Calculated properties

LaInGeS₄ (P2₁) by r2SCAN+rVV10 -> heat of formation -1.18 eV per atom
As (arsenic) (P3̄m1) by r2SCAN+rVV10 -> heat of formation 0.01 eV per atom; vs experiment: As (yellow): formation enthalpy = 0.151 eV/atom (relative to grey arsenic)
tetragonal lithium manganese(III) oxide by r2SCANh -> heat of formation -2.20 eV per atom; vs experiment: formation enthalpy = -836.3 kJ/mol
rutile germanium dioxide by r2SCAN0 -> heat of formation -1.86 eV per atom; vs experiment: formation enthalpy = -580 kJ/mol (α, tetragonal)
ScZrN2 (P4/mmm) by r²SCAN -> heat of formation -2.15 eV per atom
WIr₂Co (Amm2) by BEEF-vdW -> heat of formation -0.24 eV per atom
YNiSb (P63mc) by r²SCAN -> heat of formation -0.96 eV per atom
C₇H₃F₂P (P2₁/m) by rVV10 -> heat of formation -0.21 eV per atom